Computed values

In the lab, unstrained ZnAl2O4 (Fd-3m) shows a volume of 9.44 Å³/atom (diffraction). PBEsol predicts that gahnite (ZnAl$_{2}$O$_{4}$) (+0.5% [110] uniaxial strain) has a volume of 9.5 Å3/atom.
r²SCAN+rVV10 predicts that RbTlThBr$_{6}$ (P$\bar{3}$1c, no. 163) has a formation enthalpy of -1.73 eV per atom.